## tetragonal Sc$_{2}$TiVSi$_{2}$ (P$\bar{4}$m2, No. 115)
GGA-PBE results
atomic volume: 17.4 A^3/atom

## KNbV2O8 (Cmcm)
r2SCAN+rVV10 results
atomic volume: 13.3 A^3/atom

## tetragonal Li$_{2}$GaAlTe$_{4}$ (I$\bar{4}$, No. 82)
r²SCAN results
atomic volume: 30.1 A^3/atom

## triclinic Ti$_{4}$Se$_{5}$ (P$\bar{1}$, No. 2)
r²SCAN results
atomic volume: 19.8 A^3/atom

## ScPtAs (F-43m), no spin
r²SCAN results
atomic volume: 19.2 A^3/atom

## triclinic CrWMo$_{2}$O$_{12}$ (P1, No. 1)
PBE+U results
atomic volume: 13.8 A^3/atom

## tetragonal LiAlOS (P4/nmm, No. 129)
r²SCAN results
atomic volume: 14.2 A^3/atom

## orthorhombic ZrTiH$_{2}$ (Pmmm, No. 47)
GGA-PBEsol results
atomic volume: 11.2 A^3/atom

## hexagonal rhenium diboride (P6$_{3}$/mmc, No. 194), -0.5% uniaxial strain parallel to [0001]
PET-OMAD-S (machine-learned potential) results
atomic volume: 8.9 A^3/atom
experiment: unstrained ReB2 (P63/mmc): volume 9.08 Å³/atom (diffraction)

## trigonal Sm$_{2}$O$_{3}$ (samaria) (P$\bar{3}$m1, No. 164)
r²SCAN results
atomic volume: 14.7 A^3/atom
experiment: Sm2O3 (C2/m): volume 14.97 Å³/atom (diffraction)

## monoclinic LiSi$_{2}$P$_{5}$ (C2/m, No. 12)
r2SCAN+rVV10 results
atomic volume: 20.3 A^3/atom

## Eu6Sn2NCl (Fm-3m)
r²SCAN results
atomic volume: 28.8 A^3/atom

## orthorhombic Cs$_{2}$NaAlAs$_{2}$ (Ibam, No. 72)
GGA-PBE results
atomic volume: 32.5 A^3/atom

## antifluorite lithium telluride, under 3 GPa
GGA-PBE results
atomic volume: 20.9 A^3/atom
experiment: Li2Te (Fm-3m) at ambient pressure: volume 22.93 Å³/atom (diffraction)

## monoclinic SrLaFe$_{2}$N$_{3}$ (C2, No. 5)
r²SCAN results
atomic volume: 16.7 A^3/atom

## LuZnAl (P-6m2)
r²SCAN results
atomic volume: 19.2 A^3/atom

## hexagonal In$_{2}$ZrSi$_{3}$O$_{9}$ (P6$_{3}$/m, No. 176)
r²SCAN results
atomic volume: 14.4 A^3/atom

## cubic Mg$_{2}$Si (magnesium silicide) (Fm$\bar{3}$m, No. 225), (001) in-plane biaxial strain of -2.4%
LDA results
atomic volume: 19.7 A^3/atom
experiment: unstrained Mg2Si (Fm-3m): volume 21.22 Å³/atom (diffraction)

## cubic Ca$_{13}$Zn$_{6}$ (Im$\bar{3}$, No. 204), nonmagnetic calculation
r²SCAN results
atomic volume: 33.0 A^3/atom

## LiTi (Pm-3m), no spin
GGA-PBE results
atomic volume: 16.0 A^3/atom

## LaAl(BO3)2 (C2), no spin
r2SCAN+rVV10 results
atomic volume: 11.7 A^3/atom

## cubic Cs$_{2}$SiF$_{6}$ (cesium fluorosilicate) (Fm$\bar{3}$m, No. 225)
GGA-PBEsol results
atomic volume: 19.2 A^3/atom
experiment: volume 19.52 Å³/atom (diffraction)

## cubic IrGaSn (F$\bar{4}$3m, No. 216)
GGA-PBEsol results
atomic volume: 19.1 A^3/atom

## hexagonal Pt$_{2}$Ga$_{2}$Pb (P6$_{3}$/mmc, No. 194)
r²SCAN results
atomic volume: 19.4 A^3/atom